{"compound": "BCT-OZn", "method": "PW91", "volume [Å³/atom]": 13, "lab value": "OZn (P63mc): volume 11.90 Å³/atom (293 K, diffraction)"}
{"compound": "BaCN2", "space_group": "I4/mcm", "method": "r2SCAN+rVV10", "volume [Å³/atom]": 16}
{"compound": "ordered TlIn₀.₅Ga₀.₅Te₂", "space_group": "I4̄2m", "method": "r2SCAN+rVV10", "volume [Å³/atom]": 32}
{"compound": "2H-AgInO₂", "method": "WC", "volume [Å³/atom]": 15, "lab value": "AgInO2 (R-3m): volume 14.63 Å³/atom (diffraction)"}
{"compound": "In", "space_group": "I4/mmm", "system": "at p = 2 GPa", "method": "PBEsol", "volume [Å³/atom]": 25, "lab value": "In (I4/mmm) at ambient pressure: volume 26.02 Å³/atom (diffraction)"}
{"compound": "AlCZr₃", "space_group": "Cmcm", "method": "r2SCAN", "volume [Å³/atom]": 18}
{"compound": "AgGeLi₂O₄", "space_group": "P4/nmm", "method": "r2SCAN", "volume [Å³/atom]": 12}
{"compound": "MoN₂V", "space_group": "P6₃/mmc", "method": "r2SCAN", "volume [Å³/atom]": 9}
{"compound": "ordered In₀.₂₅Ga₀.₇₅Sb", "space_group": "P4̄m2", "method": "LDA", "volume [Å³/atom]": 29}
{"compound": "Pt₃S₄Tl₂", "space_group": "Immm", "method": "r2SCAN+rVV10", "volume [Å³/atom]": 21}
{"compound": "ordered Sc₀.₇₅Ga₀.₂₅N", "space_group": "Cm", "method": "PBEsol", "volume [Å³/atom]": 13}
{"compound": "C₆I₉Y₈", "space_group": "C2/m", "method": "r2SCAN+rVV10", "volume [Å³/atom]": 27}
{"compound": "Ba", "space_group": "Im-3m", "system": "+2.4% uniaxial strain along [111]", "method": "PET-MAD-S 1.6 (machine-learned potential)", "volume [Å³/atom]": 64, "lab value": "unstrained Ba (Im-3m): volume 62.50 Å³/atom (5 K, diffraction)"}
{"compound": "ordered Ta₀.₅Nb₁.₅BeB", "space_group": "Pmm2", "method": "r2SCAN", "volume [Å³/atom]": 12}
{"compound": "BaNiO₂", "space_group": "Cmcm", "method": "r2SCAN", "volume [Å³/atom]": 17, "lab value": "volume 15.66 Å³/atom (diffraction)"}
{"compound": "ordered Rb₀.₂₅Na₀.₇₅Br", "space_group": "Pm3̄m", "method": "PET-OMAD-S (machine-learned potential)", "volume [Å³/atom]": 31}
{"compound": "BaF₇KNi", "space_group": "P2₁/m", "method": "r2SCAN+U", "volume [Å³/atom]": 15}
{"compound": "BaLa2CuO5", "space_group": "P4/mbm", "method": "r2SCAN", "volume [Å³/atom]": 15}
{"compound": "Cl₅Sb", "space_group": "P6₃/mmc", "method": "rev-vdW-DF2", "volume [Å³/atom]": 31, "lab value": "volume 32.43 Å³/atom (diffraction)"}
{"compound": "CGe₃Sm₅", "space_group": "P6₃/mcm", "method": "r2SCAN", "volume [Å³/atom]": 24}
{"compound": "CaGeLi₂O₄", "space_group": "I4̄2m", "system": "+4.5% equibiaxial strain in (001)", "method": "PBE", "volume [Å³/atom]": 12, "lab value": "unstrained CaGeLi2O4 (I-42m): volume 10.89 Å³/atom (diffraction)"}
{"compound": "Al₄MnRh₂", "space_group": "R3̄m", "method": "r2SCAN", "volume [Å³/atom]": 15}
{"compound": "NbO₆PbSnZr", "space_group": "P4mm", "system": "at p = 5 GPa", "method": "PET-MAD-S 1.6 (machine-learned potential)", "volume [Å³/atom]": 14}
{"compound": "LaCoO2", "space_group": "R-3m", "method": "PBE", "volume [Å³/atom]": 18}